Crystal; Symmetry; Case; Theory; Remark; Result; lab value
La2Pt3HfGe4; P-4m2; Al substituting for Pt (4-fold site), 8.33% Al; r2SCAN; -; electronic density of states near the Fermi level (within about 0.4 eV) 0.342 states/eV per atom; -
CaRhBi3; Amm2; -; r2SCAN+rVV10; -; "450 nm reflectance 51 %; 550 nm reflectance 56 %; 633 nm reflectance 63 %; 650 nm reflectance 62 %"; -
R-3c AlF3(10-14) on F-43m InP(110); -; -; r2SCAN+rVV10; -; "work of separation (WoS) 0.74 J/m^2; shortest interatomic distance across the interface 2.20 Å; dipole potential step across the interface 1.88 eV"; -
Ni2InP; Pmmn; -; r2SCAN; -; "elastic tensor component C11 205 GPa; elastic tensor component C12 117 GPa; elastic tensor component C13 100 GPa; elastic tensor component C22 169 GPa; elastic tensor component C23 101 GPa; elastic tensor component C33 172 GPa"; -
CsMg5ZnAl5Te14; P1; -; HSE06; -; calculated E_gap 2.96 eV; -
AlGaAs2(100) [zincblende (110)] grown on lead sulfide (100); -; -; r2SCAN+rVV10; -; "work of separation (WoS) 0.51 J/m^2; shortest interatomic distance across the interface 2.36 Å; dipole potential step across the interface 1.19 eV"; -
barium magnesium orthosilicate; P63; -; r2SCAN; -; "pressure derivative of the band gap 62.6 meV/GPa; calculated change in band gap per unit volumetric strain -4.88 eV; calculated direct-gap volume deformation potential aV -4.94 eV; bulk modulus (K) 78.0 GPa"; -
CsMn2O4; Pmmn; -; r2SCAN+U; -; "convex hull distance ΔE_hull 0.0 meV atom⁻¹; mass per unit volume 4.78 g/cc"; -
Ba2MgPt2; Ibam; -; r2SCAN; -; electronic DOS at the Fermi energy 0.45 per eV per atom; -
CdI2-type vanadium dichloride; -; -; r2SCAN+U+rVV10; without LO-TO splitting; highest optical phonon frequency at Γ 313 cm^-1; -
C12H14N2O3S3; P-1; -; r2SCAN+rVV10; -; "distance between the nearest carbon and hydrogen atoms 1.09 Å; distance between the nearest carbon and nitrogen atoms 1.31 Å; closest C–C contact distance 1.36 Å; distance between the nearest carbon and oxygen atoms 1.38 Å; distance between the nearest oxygen and sulfur atoms 1.43 Å; distance between the nearest carbon and sulfur atoms 1.73 Å"; -
CsBiSnBr6; P312; -; r2SCAN+rVV10; -; "VBM-referenced center of mass of the occupied Sn 5s partial DOS -4.68 eV; electron occupation of the 5p subshell per tin atom 1.4; electron occupation of the 4p subshell per bromine atom 5.4; VBM-referenced center of mass of the occupied Br 4p partial DOS -2.06 eV"; -
LaRhP; I41md; -; r2SCAN; -; "average Bader volume per La atom 20.6 Å3; average Bader volume per Rh atom 20.7 Å3; average Bader volume per P atom 20.3 Å3"; -
RbFe2Br6; C2; -; r2SCAN+U+rVV10; -; mean atomic volume 36.0 Å³ per atom; -
fergusonite samarium niobate; -; -; RPBE; 4f levels left out; calculated smallest direct gap 4.08 eV; band gap = 4.95 eV (monoclinic fergusonite, powder, UV-vis diffuse reflectance)
Sr3MoN4; Pbca; -; r2SCAN; -; "electron effective mass me* along the a direction 0.83 m0; me* along c 1.2 m0; electron effective mass along b 4.2 m0"; -
KRhF6; R-3; under 15 GPa; PBEsol; without LO-TO splitting; highest optical phonon frequency at Γ 674 cm^-1; -
Ca3Al2Si3O12; Ia-3d; -; r2SCAN; -; "convex hull distance ΔE_hull 0.0 meV atom⁻¹; E_coh per atom 6.39 eV/atom; mass per unit volume 3.60 g/cc"; density = 3.594 g/cm³ (garnet, given as specific gravity)
NbCoCu4; F-43m; (001)-plane biaxial strain: -1.5%; HSEsol; -; calculated E_gap 0.00 eV; -
spinel cadmium chromite; Fd-3m; -; r2SCAN+U; -; "K/G 3.11; vl 6.76 km/s; shear wave velocity 3.21 km/s; vm 3.61 km/s; Debye temperature 476 K; minimum lattice thermal conductivity κ_min 1.4 W m⁻¹ K⁻¹"; -
Pd3CdH; Pm-3m; -; r2SCAN; -; "450 nm reflectance 57 %; 550 nm reflectance 56 %; 633 nm reflectance 53 %; 650 nm reflectance 53 %"; -
Zr5Pd; Cmmm; -; r2SCAN; -; "energy width ΔE of the hyperbolic window 0.00 eV; avg. Im ε_inter for λ from 800 to 2500 nm 56"; -
BaCaMgAsP; Cmc21; phosphorus monovacancy (V_P), in the growth limit that most favours this defect; r2SCAN+rVV10 with HSE06 band edges; further charges may be stable; defect formation energy E^f for a mid-gap Fermi level 0.68 eV; -
B2S2O9; C2; -; r2SCAN+rVV10; -; "layer thickness z_max − z_min from atomic coordinates 7.13 Å; centre-to-centre layer separation in the crystal 8.42 Å; shortest interlayer contact distance d_min 2.84 Å"; -
Sc2S3; R-3c; (10-10) surface, 5.5 Å film; r2SCAN; -; surface electron affinity 4.81 eV; -
α-TiPt; -; -; vdW-DF-cx; -; "a-axis length 4.583 Å; b 2.745 Å; unit-cell parameter c 4.827 Å"; a = 4.592, b = 2.761, c = 4.838 Å (powder, on the paper's own axes)
rutile MgF2; P42/mnm; interstitial H, in the growth that favours it most; r2SCAN with HSE06 band edges; further charges may be stable; "E_form at the VBM (q = +1) -2.85 eV; E_form at the VBM (q = 0) 3.84 eV; E_form at the VBM (q = -1) 10.49 eV"; -
tetragonal CsAuBr3 perovskite; I4/mmm; at the r2SCAN+rVV10 geometry; PBE0; -; calculated E_gap 1.26 eV; optical gap = 1.6 eV (distorted perovskite, optical reflectivity)
Nb3B4; Immm; -; r2SCAN; -; bulk modulus B 284 GPa; -
Pd9CdIn2; P-3m1; -; r2SCAN; -; mean atomic volume 16.0 Å³ per atom; -
dicopper trioxide; Fdd2; hydrogen interstitial (H_i), at the chemical potentials of the host's decomposition phases; r2SCAN with HSE06 band edges; further charges may be stable; E_form at the VBM (q = +1) -1.03 eV; -
CsRuF5; C2/c; -; r2SCAN; -; "convex hull distance ΔE_hull 40 meV atom⁻¹; E_coh per atom 3.99 eV/atom; mass per unit volume 4.30 g/cc"; -